Calculated properties

Calculations on bromine monochloride (Cmcm) with HSE06+D3 yield a calculated direct band gap of 3.326 eV.
Calculations on AlGa2N3 (Imm2) with r2SCAN0 yield a calculated direct band gap of 4.783 eV. Experimentally, AlGa2N3 (alloy, P63mc) has a band gap of 4.09 eV (film, photoluminescence peak).
With DFT-r2SCAN, we obtain for ordered In0.5Al0.5P0.75As0.25 (P-4m2) a calculated direct band gap of 1.548 eV.
Calculations on α-CdSO4 (Pmn21) (at 4 GPa) with DFT-PBEsol yield a calculated direct band gap of 3.794 eV.
With DFT-HSE06, we obtain for Al6P3AsSb2 (P3m1) (+1% [0001] uniaxial strain) a calculated direct band gap of 0.829 eV.
With M11, we obtain for BBO (R3c) (-2% [0001] uniaxial strain) a calculated direct band gap of 11.88 eV.
Calculations on KLi2F3 (Immm) (-1.6% biaxial strain in the (010) plane) with DFT-HSE06 yield a calculated direct band gap of 9.489 eV, an energy relative to the unstrained structure of 1.552 meV per atom and an average in-plane normal stress (+ tensile, − compressive) of -1.384 GPa.
Calculations on CsMgAs (P4/nmm) with DFT-HSE06 yield a calculated direct band gap of 1.928 eV.
With DFT-PBEsol, we obtain for ordered CuGa2S3I0.5Br0.5 (P1) (pressure: 1.5 GPa) a calculated direct band gap of 0.854 eV.
Calculations on Ga2AlAs3 (I-4m2) with DFT-HSE06 yield a calculated direct band gap of 1.767 eV.
With DFT-PBEsol, we obtain for BaSBr (C2/m) a calculated direct band gap of 2.070 eV.
With DD-PBE0, we obtain for Ba2SiF8 (C2/m) a calculated direct band gap of 11.82 eV.
With DFT-HSE06, we obtain for the (010) surface of KNaC2 (Pnma) (13.6 Å film) a calculated direct band gap of 4.585 eV.
With DFT-HSE06, we obtain for CsNa2BiBr6 (R3) a calculated direct band gap of 4.520 eV.
With DFT-r2SCAN, we obtain for brookite (titanium dioxide) (biaxial ε∥ = -0.75%, (001) plane) a calculated direct band gap of 2.688 eV. Measurements on unstrained TiO2 (brookite, Pbca) find a band gap of 3.2 eV (direct).
Calculations on rubidium carbodiimide (C2/m) with RS-DDH yield a calculated direct band gap of 5.542 eV.